Computed values

hybrid DFT (HSE06) gives Zr2N2O [C2/m] a calculated direct band gap of 3.163 eV.
r²SCAN+rVV10 predicts that Y2O3 (110) [Ia-3] deposited on Bi12SiO20 (110) [I23] has an interfacial work of separation of 1.30 J/m^2, a shortest nearest-neighbor distance across the interface of 2.17 Å and an interface dipole barrier of -0.93 eV.
DFT (r2SCAN) predicts that a (001)-oriented surface of monoclinic Pt8ReO4(PO4)(SO4)6 [P2, #3] (remark: may be polar) has a surface energy per unit area of 0.51 J/m^2.
DFT (r2SCAN) predicts that orthorhombic Ta3W4Ti [Pmm2, #25] has a N(E) within ~0.2 eV of E_F of 0.900 states/eV per atom.
DFT (r2SCAN) predicts that orthorhombic ordered Sn0.25Ge0.75Te [Pmn21, #31] has a r2SCAN gap without SOC of 0.57 eV.
r²SCAN+rVV10, against HSE06's band edges predicts that N_{i} in orthorhombic Bi2S3 [Pnma, #62] has a donor transition level below the conduction band minimum of 1.04 eV, an acceptor ionization energy of 1.21 eV and a deepest defect energy level (above the VBM or below the CBM, whichever is closer) of 0.94 eV.
hybrid DFT (HSE06) predicts that Fe2P-type Pd2Ge has a volume per atom of 14.9 A^3/atom.
DFT (r2SCAN) gives YRuRh2Ga4 [R-3m] an electric field gradient (EFG) V_zz at rhodium nuclei of -1.53 ×10²¹ V/m² and a (V_xx − V_yy)/V_zz at the Rh site of 0.00.
DFT (r2SCAN) gives substitutional B on the Si site at the TaSi2(10-10)/Si(001) interface (areal density 0.56 × 10¹⁴ cm⁻²) (remark: a nearly equal site gives another shift; an idealized interface; this method failed its lab check) a Schottky barrier height change for electrons relative to the clean interface of 0.11 eV.
DFT (r2SCAN) predicts that trigonal AcAlIO6 [P312, #149] has an Al 3p electron count per atom (filled states) of 0.6, an occupied Al 3p band centre relative to E_F of -5.66 eV, an Ac 6d electron count per atom (filled states) of 0.9, an occupied Ac 6d band centre relative to E_F of -4.76 eV, an Ac 5f electron count per atom (filled states) of 0.4 and an occupied Ac 5f band centre relative to E_F of -4.13 eV.
r²SCAN + SOC gives n-type carriers in tetragonal Na2PdH2 [I4/mmm, #139] (remark: The undoped crystal's own electrons and holes change the coefficient by 10 μV/K or more up to 10²⁰ per cm³ at 300 K, up to 10²⁰ at 600 K and up to 10²¹ at 900 K, and the second set's often at heavier doping and lower temperature too. Those values hang on the overlap, and on giving electrons and holes the same relaxation time. r2SCAN can close a real gap. HSE06 gives these bands no gap) a Seebeck coefficient α for a doping density of 1e+18/cm³ at 900 K of -55 μV/K, a Seebeck coefficient α for a doping density of 1e+19/cm³ at 900 K of -56 μV/K, a Seebeck coefficient α for a doping density of 1e+20/cm³ at 900 K of -57 μV/K and a Seebeck coefficient α for a doping density of 1e+21/cm³ at 900 K of -50 μV/K.
HSE06 + SOC predicts that the junction between InAs0.0625P0.9375 and Cd0.875Mg0.125S0.8125Te0.1875 (substrate: MgSe(110)) has a VBM of InAs0.0625P0.9375 relative to Cd0.875Mg0.125S0.8125Te0.1875 of 0.581 eV, a calculated E_g(InAs0.0625P0.9375) of 1.226 eV and a calculated E_g(Cd0.875Mg0.125S0.8125Te0.1875) of 1.791 eV.
SCAN+rVV10 gives ScAuO3 [Cmmm] a formation energy of -2.10 eV per atom.
the study of adsorption in HSE06+D4 (starting from r²SCAN's structures) predicts that a (001)-oriented surface of tetragonal Sr2TiPt7As3 [I-4m2, #119] has an E_ads of CO (HSE06+D4) of -1.72 eV.
DFT (r2SCAN) predicts that CuMg4O5 [C2/m] has a K_0 of 159 GPa.
r²SCAN+U+rVV10 predicts that C6H12N2NiO6 [P21] has an effective mass of holes at 23° to the a-axis of 3.1 m0, a hole effective mass along the b axis of 10 m0 and an effective mass of holes at an angle of 6° to [101] of 15 m0.
When ScF3 (Pm-3m) is measured, the volume is 16.15 Å³/atom (300 K, diffraction). rVV10 gives cubic ScF3 [Pm-3m, #221] a volume per atom of 16.8 A^3/atom.
DFT (r2SCAN) gives La2PdAgAs2O2 [P-4m2] a shear modulus G of 35.9 GPa, an E of 94.3 GPa, a Poisson coefficient of 0.31, a crystallographic density D_x of 7.32 g/cc, an incompressibility K of 80.8 GPa and an A_U of 0.53.
DFT (r2SCAN) predicts that EuCu4As2 [R-3m] has a ħω_p of 3.38 eV, a Fermi-surface rms average of v_F of 4.61 ×10⁵ m/s, a product of resistivity and mean free path of 21.2 ×10⁻¹⁶ Ω m², a minimum plasma frequency of 3.35 eV, a plasma frequency along the direction where it is highest of 3.44 eV and a resistivity–mean free path product along the best axis of 20.8 ×10⁻¹⁶ Ω m².
DFT (r2SCAN) predicts that rhombohedral MnCo2Al4 [R-3m, #166] has a calculated band gap of 0.00 eV.
Experiment gives Pb5Ge3O11 (P3) a band gap of 3.2 eV (single crystal, approximate). PBE0 predicts that trigonal Pb5Ge3O11 [P3, #143] has a calculated band gap of 4.38 eV.
DFT (r2SCAN) gives orthorhombic Mg2PaNpO8 [Cmmm, #65] a Pa 6d electron count per atom (filled states) of 1.6, an occupied Pa 6d band centre relative to the VBM of -3.45 eV, a Pa 5f electron count per atom (filled states) of 1.6, an occupied Pa 5f band centre relative to the VBM of -1.89 eV, a Np 6d electron count per atom (filled states) of 1.7 and an occupied Np 6d band centre relative to the VBM of -4.11 eV.
PBEsol+D3(BJ) gives rhombohedral ordered BaS0.5Se0.5 [R-3m, #166] a volume per atom of 32.5 A^3/atom.
r²SCANh gives Cu2ZnSnS4 [I-4] a calculated smallest direct gap of 1.22 eV.